Calculated properties

Li3As (P63/mmc); PET-OMAD-S (machine-learned potential); lowest optical phonon at the zone centre (negative if imaginary) 78.26 cm⁻¹; mean linear thermal expansion coefficient at 300 K 24.43 10⁻⁶/K; thermal expansion coefficient across the c axis at 300 K 23.44 10⁻⁶/K; thermal expansion coefficient along the c axis at 300 K 26.42 10⁻⁶/K; mean Grüneisen parameter at 300 K 1.125; heat capacity at constant pressure at 300 K 87.40 J/(mol K)
C54-titanium disilicide (TiSi2); PET-OMAD-S (machine-learned potential); lowest optical phonon at the zone centre (negative if imaginary) 162.4 cm⁻¹; mean linear thermal expansion coefficient at 300 K 10.41 10⁻⁶/K; mean Grüneisen parameter at 300 K 1.631; heat capacity at constant pressure at 300 K 65.70 J/(mol K); entropy at 298.15 K 63.60 J/(mol K); vs experiment: linear thermal expansion coefficient 10.4 10⁻⁶/K (orthorhombic), heat capacity 65.49 J/(mol K) (298 K), standard entropy 61.1 J/(mol K) (orthorhombic, 298 K)
ordered In$_{0.75}$Ga$_{0.25}$Sb (P$\bar{4}$3m, No. 215); GGA-PBEsol; lowest optical phonon at the zone centre (negative if imaginary) 37.36 cm⁻¹; mean linear thermal expansion coefficient at 300 K 5.703 10⁻⁶/K; mean Grüneisen parameter at 300 K 0.631; heat capacity at constant pressure at 300 K 48.36 J/(mol K); entropy at 298.15 K 86.16 J/(mol K)
CO$_{4}$Zr (I4$_{1}$/amd, No. 141); DFT-LDA; lowest optical phonon at the zone centre (negative if imaginary) 112.4 cm⁻¹; mean linear thermal expansion coefficient at 300 K 3.822 10⁻⁶/K; thermal expansion coefficient across the c axis at 300 K 4.513 10⁻⁶/K; thermal expansion coefficient along the c axis at 300 K 2.440 10⁻⁶/K; mean Grüneisen parameter at 300 K 0.969; heat capacity at constant pressure at 300 K 88.86 J/(mol K)
HgAl2Te4 (I-4); PET-OMAD-S (machine-learned potential); lowest optical phonon at the zone centre (negative if imaginary) 40.34 cm⁻¹; mean linear thermal expansion coefficient at 300 K 6.898 10⁻⁶/K; mean Grüneisen parameter at 300 K 0.479; heat capacity at constant pressure at 300 K 165.48 J/(mol K); entropy at 298.15 K 294.91 J/(mol K)
potassium sulfide (K2S) (Fm$\bar{3}$m, No. 225); GGA-PBEsol; lowest optical phonon at the zone centre (negative if imaginary) 126.9 cm⁻¹; mean linear thermal expansion coefficient at 300 K 27.08 10⁻⁶/K; mean Grüneisen parameter at 300 K 1.348; heat capacity at constant pressure at 300 K 74.73 J/(mol K); entropy at 298.15 K 118.44 J/(mol K); vs experiment: heat capacity 74.7 J/(mol K) (298 K)
Föppl-structure lithium peroxide; GGA-PBEsol; lowest optical phonon at the zone centre (negative if imaginary) 134.4 cm⁻¹; mean linear thermal expansion coefficient at 300 K 24.39 10⁻⁶/K; thermal expansion coefficient across the c axis at 300 K 26.02 10⁻⁶/K; thermal expansion coefficient along the c axis at 300 K 21.12 10⁻⁶/K; mean Grüneisen parameter at 300 K 1.498; heat capacity at constant pressure at 300 K 2.289 k_B per atom; vs experiment: heat capacity 16.9 cal/(mol K) for Li2O2 (hexagonal, 298 K)
Pb$_{3}$Y (Pm$\bar{3}$m, No. 221); PET-OMAD-S (machine-learned potential); lowest optical phonon at the zone centre (negative if imaginary) 65.86 cm⁻¹; mean linear thermal expansion coefficient at 300 K 20.99 10⁻⁶/K; mean Grüneisen parameter at 300 K 2.278; heat capacity at constant pressure at 300 K 103.00 J/(mol K); entropy at 298.15 K 216.88 J/(mol K)
δ-Al$_{3}$Ni$_{2}$; GGA-PBEsol; lowest optical phonon at the zone centre (negative if imaginary) 202.4 cm⁻¹; mean linear thermal expansion coefficient at 300 K 9.869 10⁻⁶/K; thermal expansion coefficient across the c axis at 300 K 10.61 10⁻⁶/K; thermal expansion coefficient along the c axis at 300 K 8.387 10⁻⁶/K; mean Grüneisen parameter at 300 K 1.552; heat capacity at constant pressure at 300 K 111.95 J/(mol K)
indium nitride (InN); PET-OMAD-S (machine-learned potential); lowest optical phonon at the zone centre (negative if imaginary) 80.55 cm⁻¹; mean linear thermal expansion coefficient at 300 K 5.164 10⁻⁶/K; thermal expansion coefficient across the c axis at 300 K 2.967 10⁻⁶/K; thermal expansion coefficient along the c axis at 300 K 9.556 10⁻⁶/K; mean Grüneisen parameter at 300 K 0.952; heat capacity at constant pressure at 300 K 39.54 J/(mol K); vs experiment: linear thermal expansion coefficient 3.8 10⁻⁶/K (wurtzite, 298 K), linear thermal expansion coefficient 3.8 10⁻⁶/K (in the basal plane, 295 K), linear thermal expansion coefficient 2.95 10⁻⁶/K (along c, 300 K), heat capacity 41.2 J/(mol K) (298 K)
As$_{2}$O$_{6}$Pb (P$\bar{3}$1m, No. 162); GGA-PBEsol; lowest optical phonon at the zone centre (negative if imaginary) 84.75 cm⁻¹; mean linear thermal expansion coefficient at 300 K 6.949 10⁻⁶/K; mean Grüneisen parameter at 300 K 1.030; heat capacity at constant pressure at 300 K 164.34 J/(mol K); entropy at 298.15 K 174.06 J/(mol K)
chalcopyrite GaP$_{0.5}$As$_{0.5}$; GGA-PBEsol; lowest optical phonon at the zone centre (negative if imaginary) 82.58 cm⁻¹; mean linear thermal expansion coefficient at 300 K 5.204 10⁻⁶/K; mean Grüneisen parameter at 300 K 0.683; heat capacity at constant pressure at 300 K 45.24 J/(mol K); entropy at 298.15 K 59.56 J/(mol K); vs experiment: GaP0.5As0.5 (alloy, F-43m): linear thermal expansion coefficient 5.91 10⁻⁶/K (lattice constant measurements)
Cd$_{2}$Te$_{3}$Zn (I$\bar{4}$m2, No. 119); GGA-PBEsol; lowest optical phonon at the zone centre (negative if imaginary) 37.26 cm⁻¹; mean linear thermal expansion coefficient at 300 K 6.259 10⁻⁶/K; mean Grüneisen parameter at 300 K 0.657; heat capacity at constant pressure at 300 K 146.10 J/(mol K); entropy at 298.15 K 272.52 J/(mol K)
niobium nitride (NbN) (I4$_{1}$md, No. 109); PET-OMAD-S (machine-learned potential); lowest optical phonon at the zone centre (negative if imaginary) 187.8 cm⁻¹; mean linear thermal expansion coefficient at 300 K 5.416 10⁻⁶/K; thermal expansion coefficient across the c axis at 300 K 8.073 10⁻⁶/K; thermal expansion coefficient along the c axis at 300 K 0.103 10⁻⁶/K; mean Grüneisen parameter at 300 K 1.618; heat capacity at constant pressure at 300 K 38.26 J/(mol K); vs experiment: NbN (cubic, Fm-3m): linear thermal expansion coefficient 10.1 10⁻⁶/K (293 to 1273 K); NbN (phase not stated): heat capacity 10.41 cal/(mol K) (293 K)
AlAs$_{4}$Ga$_{2}$In (I$\bar{4}$2m, No. 121); PET-OMAD-S (machine-learned potential); lowest optical phonon at the zone centre (negative if imaginary) 58.18 cm⁻¹; mean linear thermal expansion coefficient at 300 K 5.178 10⁻⁶/K; mean Grüneisen parameter at 300 K 0.593; heat capacity at constant pressure at 300 K 186.08 J/(mol K); entropy at 298.15 K 275.68 J/(mol K)
smithsonite (ZnCO3) (R-3c), at 2.5 GPa; GGA-PBEsol; lowest optical phonon at the zone centre (negative if imaginary) 146.6 cm⁻¹; mean linear thermal expansion coefficient at 300 K 9.646 10⁻⁶/K; mean Grüneisen parameter at 300 K 1.394; heat capacity at constant pressure at 300 K 79.10 J/(mol K); entropy at 298.15 K 78.90 J/(mol K); vs experiment: ZnCO3 (calcite type, R-3c) at ambient pressure: linear thermal expansion coefficient 9.07 10⁻⁶/K (in the basal plane, 298 K); ZnCO3 (smithsonite, R-3c) at ambient pressure: heat capacity 79.71 J/(mol K) (298 K), standard entropy 81.2 J/(mol K) (298.15 K, low-temperature heat capacity)